DFT results

Calculations on AgMgZnInTe$_{4}$ [I$\bar{4}$, no. 82] with HSE06 hybrid DFT yield a calculated energy band gap of 1.73 eV.

Calculations on lithium dichromate (Li$_{2}$Cr$_{2}$O$_{7}$) [C2/m, no. 12] with HSE06 hybrid DFT yield a calculated energy band gap of 3.71 eV.

Calculations on nickel phosphate (Ni$_{3}$(PO$_{4}$)$_{2}$) [P2$_{1}$/c, no. 14] with HSE06 hybrid DFT yield a calculated energy band gap of 4.68 eV.

With HSE06 hybrid DFT, we obtain for Ca5Po4Se [Immm] a calculated energy band gap of 2.01 eV.

With HSE06 hybrid DFT, we obtain for InVI2F [P4/mmm] a calculated energy band gap of 0.91 eV.

Calculations on SnSTe [R$\bar{3}$m, no. 166] with HISS yield a calculated energy band gap of 0.00 eV.

Calculations on CuAuGeSe$_{3}$ [Pna2$_{1}$, no. 33] with r²SCAN+rVV10 yield a calculated energy band gap of 1.18 eV.

With HSE06 hybrid DFT, we obtain for CaSn$_{2}$As$_{2}$ [R$\bar{3}$m, no. 166] a calculated energy band gap of 0.00 eV.

With HSE06+D3(BJ), we obtain for Zn6Te5S [Cm] (-1% biaxial strain in the (001) plane) a calculated energy band gap of 1.83 eV.

With DFT (PBEsol), we obtain for La$_{3}$AuO$_{6}$ [P2/m, no. 10] a calculated energy band gap of 1.80 eV.

With HSE06 hybrid DFT, we obtain for BaYO(BO3) [Amm2] a calculated energy band gap of 5.43 eV.

Calculations on La$_{6}$BiSb$_{2}$As$_{3}$ [C2/m, no. 12] with HSE06 hybrid DFT yield a calculated energy band gap of 0.00 eV.

With DFT (PBEsol), we obtain for Hf$_{2}$Zr$_{7}$C$_{6}$ [P1, no. 1] a calculated energy band gap of 0.00 eV.

With HSE06 hybrid DFT, we obtain for KPbFe2I8 [P1] a calculated energy band gap of 1.77 eV.

Experimentally, Cs2Hg6S7 (P42nm) has a band gap of 1.63 eV (tetragonal). With r²SCANh, we obtain for Cs$_{2}$Hg$_{6}$S$_{7}$ [P4$_{2}$nm, no. 102] (geometry optimized at the r²SCAN+rVV10 level) a calculated energy band gap of 1.52 eV.

Calculations on SnTaNbO6 [Cm] with HSE06 hybrid DFT yield a calculated energy band gap of 3.11 eV.

Calculations on TiNiAl$_{4}$ [I2$_{1}$2$_{1}$2$_{1}$, no. 24] with r²SCAN+rVV10 yield a calculated energy band gap of 0.00 eV.

Calculations on BaZnAlF$_{7}$ [P2$_{1}$/c, no. 14] with HSE06 hybrid DFT yield a calculated energy band gap of 8.23 eV.

With HSE06 hybrid DFT, we obtain for BaPt$_{4}$As$_{6}$ [C2/c, no. 15] a calculated energy band gap of 0.57 eV.

Calculations on RhAlF$_{6}$ [R$\bar{3}$, no. 148] with HISS yield a calculated energy band gap of 5.69 eV.

When AgGaSSe (alloy, I-42d) is measured, the band gap is 2.33 eV (nanostructure, UV-vis absorption edge extrapolation). Calculations on AgGaSSe [R3m, no. 160] with vdW-DF-cx yield a calculated energy band gap of 0.00 eV.

With mBEEF, we obtain for NiAu$_{3}$ [P4/mmm, no. 123] ((001) plane strained biaxially by -1.5%) a calculated energy band gap of 0.00 eV.

Calculations on Sc5Hf3O8 [R-3m] with r²SCAN+rVV10 yield a calculated energy band gap of 0.00 eV.

Calculations on Ba$_{2}$Pt$_{3}$CuSn$_{4}$ [P$\bar{4}$m2, no. 115] (+4.5% [001] uniaxial strain, lateral dimensions fixed) with HISS+SOC yield a calculated energy band gap of 0.00 eV.